Within DFT (LDA), PtS (space group P42/mmc) is found to have a mean atomic volume of 18.0 Å3/atom. In the lab, it shows a volume of 18.36 Å³/atom (diffraction).

hexagonal Zr2AsN (space group P6_3/mmc) was studied in DFT (PBEsol), where its resistivity of a square wire of width 8 nm at room temperature equals 45.1 μΩ·cm.

Within r²SCAN+rVV10, SiOS (space group P212121) is found to have a formation energy per atom of -1.82 eV/atom.

Within r²SCAN+D3(BJ), a freestanding sheet of rhombohedral gallium(II) sulfide (space group R-3m) (3-layer stack) is found to have a cleaving energy of 0.27 J m-2.

Within r²SCAN+U, tetragonal LiLaVO4 (space group P4/nmm) is found to have a D_calc of 5.31 g/cm³ and a ΔE vs. competing phases of 69 meV/atom.

tetragonal LaPaN2Te (space group I4mm) was studied in DFT (PBE), where its D_calc equals 8.23 g/cm³ and its energy of cohesion equals 6.53 eV/atom.

BaP2 (space group C2/c) was studied in r²SCAN+rVV10, where its D_calc equals 3.97 g/cm³ and its energy of cohesion equals 4.10 eV/atom.

Within DFT (r2SCAN), rhombohedral MgSn2WO6 (space group R3) is found to have a calculated Kane energy at the minimum direct band gap of 0.05 eV.

Within DFT (r2SCAN), tetragonal Sr2Ta2W2O13 (space group I4/mmm) is found to have a calculated minimum direct energy gap of 1.20 eV.

orthorhombic chromium monoxide (space group Cmcm) (start: HSE06) was studied in DFT (HSE06), where its HSE06 generalized Kohn–Sham gap underlying the G₀W₀ calculation equals 3.08 eV.

rhombohedral La3AcO4F4 (space group R3m) was studied in DFT (r2SCAN), where its net spin moment equals 0.00 μB/atom.

tetragonal YCo2B2C (space group I4/mmm) was studied in DFT (r2SCAN), where its maximum magnetic moment on an individual atom equals 1.02 μ_B, its μ_0M_s equals 0.00 T, its abs((N_↑ − N_↓)/(N_↑ + N_↓)) at EF equals 0.0 % and its energetic preference for ferromagnetism over the lowest-lying alternative ordering equals -37 meV per magnetic atom.

Within hybrid DFT (HSE06), trigonal iron(III) oxide (space group P-3m1) is found to have a D_calc of 4.94 g/cm³. Measurements on Fe2O3 (R-3c) find a density of 5.3 g/cm³ (native mineral).

orthorhombic CdPt3O6 (space group Cmmm) was studied in DFT (r2SCAN), where its D_calc equals 11.23 g/cm³, its ΔE vs. competing phases equals -75 meV/atom and its energy of cohesion equals 4.35 eV/atom.

Within r²SCAN+U, tetragonal RbCr2F6 (space group I-4m2) is found to have a D_calc of 3.80 g/cm³.

A sheet of 2H-SnS2 (space group P-3m1) (2 layers) was studied in PBEsol+D3(BJ), where its cleaving energy equals 0.53 J m-2.